First-principles data

Crystal & Space group & Case & Theory & Remark & Result & experimental value \\
\hline
Ca2BN2Br & R-3m & - & hybrid DFT (HSE06) & - & magnetic moment 0.00 Bohr magnetons per atom & - \\
AcBC$_2$N$_2$ & P2$_1$/m & - & DFT (r2SCAN) & - & density ρ 5.81 g/cm3; cohesive energy per atom 6.12 eV atom⁻¹ & - \\
VO & R3m & - & r2SCAN+U+rVV10 & - & spontaneous magnetization 0.00 T; ferromagnetic stabilization energy relative to the lowest competing magnetic order -400 meV per magnetic atom & - \\
VSe & P63/mmc & - & DFT-PBEsol & not the ground state & density of states within about 0.2 eV of the Fermi energy 1.009 states/eV per atom; mean Fermi speed 2.511 10⁵ m/s; near-E$_F$ spin polarization 43.31 %; maximum spin magnetic moment on a single atom 1.693 Bohr magnetons & - \\
Mn$_2$MoO$_6$ (manganese molybdenum oxide) & P4$_2$/mnm & - & r2SCAN+rVV10 & - & maximum local magnetic moment 3.15 Bohr magnetons; spontaneous magnetization 0.00 T; ferromagnetic stabilization energy relative to the lowest competing magnetic order -26.3 meV per magnetic atom & - \\
B$_2$NP & P$\bar{4}$m2 & - & PBEsol on HSE06 bands + spin-orbit coupling & - & isotropic average of the electron mobility at T = 300 K 420.9 cm²/Vs; electron mobility perpendicular to the c axis at 300 K 596.2 cm²/Vs; mobility of electrons parallel to the c axis at T = 300 K 70.15 cm²/Vs; mean electron mobility in the plane of strain at 300 K 596.2 cm²/Vs; electron mobility perpendicular to the strained plane at 300 K 70.15 cm²/Vs; p-type carrier mobility at 300 K (orientational average) 238.8 cm²/Vs & - \\
GaAl$_2$P$_2$As & I$\bar{4}$m2 & - & PET-OMat-S+D3(BJ) (machine-learned potential) & - & volume per atom 21.0 Å^3/atom & - \\
Mg2P2Se6 & R-3 & - & DFT (r2SCAN) & - & magnetic moment 0.00 Bohr magnetons per atom & - \\
ZnHgSeTe & Pmm2 & biaxially strained by +1.5% in the (001) plane & DFT-PBEsol & - & E$_{strained}$ − E$_{unstrained}$ 1.799 meV atom⁻¹; avg. in-plane stress (+ = tension) 0.756 GPa & - \\
intermetallic MoCo$_2$Ag & P4/mmm & - & MACE-MPA-0 (machine-learned potential) & - & lowest optical-branch frequency at the BZ center (negative for an imaginary mode) -33.01 cm^-1 & - \\
Sc$_2$Ge$_2$Te$_5$ & P$\bar{3}$m1 & - & rVV10 & - & computed E$_g$ 0.66 eV & - \\
CdF$_2$ (cadmium fluoride) & P4$_2$/mnm & - & PBE+D4 & - & formation energy -2.19 eV atom⁻¹ & CdF2 (Fm-3m): formation enthalpy -700 kJ/mol (298 K, thermochemical tables) \\
ZnRhF$_7$ (zinc rhodium fluoride) & Imma & - & DFT (r2SCAN) & - & formation energy -1.90 eV atom⁻¹ & - \\
ordered ZnS$_{0.5}$Te$_{0.5}$ & P$\bar{4}$m2 & biaxially strained by +1.2% in the (001) plane & DFT (LDA) & - & average electron effective mass 0.12 m₀ & - \\
intermetallic MoMnRuRh & P4mm & - & DFT (r2SCAN) & - & rms electron velocity at the Fermi level 4.34 10⁵ m/s & - \\
Al1 Br2 Sc1 Se2 & No. 164 & - & r2SCAN+D4 & - & formation energy -1.52 eV atom⁻¹ & - \\